DFT results

## AlCTi2 (R3m)
DFT-r2SCAN results
electron-phonon interaction constant λ_el-ph: 0.16
partial λ of the lowest three phonon branches relative to λ_tot: 32 %
superconducting transition temperature: 0.00 K
T_c^aniso: 0.00 K
electronic specific heat coefficient γ including electron-phonon enhancement: 3.2 mJ/(K² mol of formula units)
density of states at the Fermi level for both spins: 0.29 per eV per atom
measured: AlCTi2 (MAX phase, P63/mmc): Sommerfeld coefficient = 4.6 mJ/(mol K²) (low-temperature heat capacity)

## orthorhombic NiSi (Pnma)
DFT-r2SCAN results
electron-phonon interaction constant λ_el-ph: 0.23
partial λ of the lowest three phonon branches relative to λ_tot: 26 %
superconducting transition temperature: 0.00 K
T_c^aniso: 0.00 K
electronic specific heat coefficient γ including electron-phonon enhancement: 1.4 mJ/(K² mol of formula units)
density of states at the Fermi level for both spins: 0.25 per eV per atom
measured: Sommerfeld coefficient = 1.73 mJ/(mol K²)

## 4H-Au (P63/mmc)
PBEsol + SOC results
electron-phonon interaction constant λ_el-ph: 0.22
partial λ of the lowest three phonon branches relative to λ_tot: 32 %
superconducting transition temperature: 0.00 K
T_c^aniso: 0.00 K
electronic specific heat coefficient γ including electron-phonon enhancement: 0.90 mJ/(K² mol of formula units)
density of states at the Fermi level for both spins: 0.31 per eV per atom
measured: Au (Fm-3m): electron–phonon coupling constant = 0.13 (femtosecond pump-probe reflectivity), Sommerfeld coefficient = 0.729 mJ/(mol K²) (low-temperature specific heat)

## Ag
DFT-r2SCAN results
electron-phonon interaction constant λ_el-ph: 0.14
superconducting transition temperature: 0.00 K
T_c^aniso: 0.00 K
electronic specific heat coefficient γ including electron-phonon enhancement: 0.69 mJ/(K² mol of formula units)
density of states at the Fermi level for both spins: 0.26 per eV per atom
ħΩ_p: 9.3 eV
measured: electron–phonon coupling constant = 0.11 (tunnelling), Sommerfeld coefficient = 0.646 mJ/(mol K²) (low-temperature specific heat), plasma energy = 9.2 eV (Drude plasma energy)